Simulation summary

Within rVV10, paramelaconite (Cu<sub>4</sub>O<sub>3</sub>) is found to have a Cu spin moment of 0.43 μ_B. In experiments on it, the ordered moment is 0.46 μB (single crystal, for Cu, single-crystal neutron diffraction). Within DFT-LDA, LiCuVO4 [Imma] is found to have a Cu spin moment of 0.53 μ_B. As measured, LiCuVO4 (Imma) has an ordered moment of 0.31 μB (orthorhombically distorted inverse spinel, single crystal, for Cu, elastic neutron diffraction).